[measured] SnS2 (P-3m1, Z = 1, single crystal, vapor transport, 750-700 C, X-ray diffraction): cell volume = 68.16 Å³
[measured] Cu2Se (berzelianite, cubic, Fm-3m, Z = 4): cell volume = 188.2 Å³
[measured] PdBi2O4 (CuBi2O4 type, P4/ncc, 28 atoms per cell, X-ray diffraction): cell volume = 439.1 Å³
[measured] Rb2NiH12S2O14 (P21/c, Z = 2, 293 K, diffraction): cell volume = 677.4 Å³